Rb2MoBr5I [I4mm]
functional: SevenNet-l3i5 (machine-learned potential)
formation energy: -1.18 eV/atom

Sn₅InNi₆ [R32]
functional: BEEF-vdW
formation energy: -0.19 eV/atom

Cs₃TeO₄Cl [P4̄3m]
functional: r2SCAN+rVV10
formation energy: -1.67 eV/atom

NiZr₅Sb₃ [P6₃/mcm]
functional: DFT (PBEsol)
formation energy: -0.80 eV/atom

Pt₃Rh [Pm3̄m]
functional: hybrid DFT (HSE06)
remark: doubtful: it includes the strain energy of another functional's geometry
formation energy: 0.01 eV/atom

ordered CaMg₁.₅Zn₀.₅ [R3̄m]
functional: OFR2
formation energy: -0.14 eV/atom

Pt₂RhGe₂ [P3̄m1]
functional: DFT (PBEsol)
formation energy: -0.30 eV/atom

BiTeI [P3m1]
functional: DFT (PBEsol)
formation energy: -0.35 eV/atom
lab value: formation enthalpy -82.58 kJ/mol (298 K, EMF data of Aliev and Babanly 2008)

H₃OCdCl₂F [P3̄m1]
functional: r2SCAN+rVV10
formation energy: -1.38 eV/atom

MgHg2SSe2 [Cmc21]
functional: r2SCAN+SOC
remark: doubtful: it includes the strain energy of another functional's geometry
formation energy: -0.69 eV/atom

RuMg₆O₈ [Fm3̄m]
functional: DFT (r2SCAN)
formation energy: -2.58 eV/atom

V₂Cr₃CsSe₈ [C2/m]
functional: DFT (r2SCAN)
formation energy: -1.02 eV/atom

Zn₆Ni₅Co [Cmmm]
functional: SOGGA
remark: doubtful: it includes the strain energy of another functional's geometry
formation energy: -0.23 eV/atom

BaLa2O4 [Pnma]
functional: DFT (r2SCAN)
formation energy: -3.43 eV/atom

CuBaCl₃ [P2₁/c]
functional: r2SCAN+rVV10
formation energy: -2.04 eV/atom

MoYF₆ [R3̄]
functional: r2SCAN+U
formation energy: -3.60 eV/atom